First-principles data

Formula; Space group; System; Method; Result; experiment
sillimanite (Al₂SiO₅); Pnma, #62; -; DD-RSH-CAM; theoretical bandgap energy 9.55 eV; band gap 9.1 eV (single crystal, XPS valence edge plus core-level electron energy loss onset)
orthorhombic niobium tungsten oxide NbW₃O₈; Fmmm, #69; -; r2SCAN+U; magnetic moment per atom 0.00 μ_B/atom; -
FrZnAmSe3; Cmcm; -; r2SCAN+rVV10; "size of the spin moment per americium atom with spin-orbit interaction included 5.78 μ_B; total spin magnetization with SOC 5.85 μB per formula unit"; -
glaserite-type Na₂BaMg(PO₄)₂; P3̄m1, #164; -; r2SCAN shifted to the HSE06 gap; "refractive index n (λ → ∞) 1.63; electronic part of the relative permittivity (εel) 2.66; n(589 nm) 1.64; long-wavelength birefringence 0.017; Δn(589 nm) 0.017; Abbe number 76"; -
triclinic Sm(NH₂SO₃)₃·H₂O; P1̄, #2; (001) face, top layer O (out of SO), then a half-occupied layer of O, H, S (out of SO) and N₂HO; r2SCAN+rVV10; displacement of surface oxygen atoms away from the middle of the slab 0.25 Å; -
C9H6Cl3NO; P21/c; -; r2SCAN+rVV10; "N NQCC (absolute value) 3.83 MHz; maximum nitrogen nuclear quadrupole resonance (NQR) frequency 2.99 MHz"; -
Zr11Sb18; I-42d; -; r2SCAN meta-GGA; "Drude plasma frequency 2.34 eV; rms electron group velocity at EF 4.26 ×10⁵ m/s; bulk resistivity × electron mean free path 41.9 ×10⁻¹⁶ Ω m²; lowest Drude plasma frequency 0.88 eV; ωp,max 2.79 eV; resistivity scaling figure of merit ρλ for the best axis 29.4 ×10⁻¹⁶ Ω m²"; -
orthorhombic lead hafnium sulfide PbHfS₃; Pnma, #62; mobile electrons; r2SCAN+SOC; "S at carrier concentration 1e+18 cm⁻³ and T = 900 K -709 uV/K; S at carrier concentration 1e+19 cm⁻³ and T = 900 K -511 uV/K; S at carrier concentration 1e+20 cm⁻³ and T = 900 K -314 uV/K; S at carrier concentration 1e+21 cm⁻³ and T = 900 K -124 uV/K"; -
triclinic barium nickel plutonium sulfide BaNiPuS₄; P1̄, #2; -; r2SCAN meta-GGA; E(VB) − E(VB−1) in the spin channel of the valence-band maximum 0.00 eV; -
orthorhombic intermetallic YIn; Cmcm, #63; -; r2SCAN meta-GGA; m(Y) 0.08 μ_B; -
tetragonal Rb₂TcBrCl₅; I4mm, #107; -; r2SCAN+rVV10; magnetic moment per atom 0.00 μ_B/atom; -
hexagonal intermetallic YHfPt₄Ga₂; P6̄m2, #187; -; r2SCAN meta-GGA; "Drude plasma frequency 4.57 eV; rms electron group velocity at EF 5.79 ×10⁵ m/s; bulk resistivity × electron mean free path 15.2 ×10⁻¹⁶ Ω m²; lowest Drude plasma frequency 2.57 eV; ωp,max 5.29 eV; resistivity scaling figure of merit ρλ for the best axis 11.4 ×10⁻¹⁶ Ω m²"; -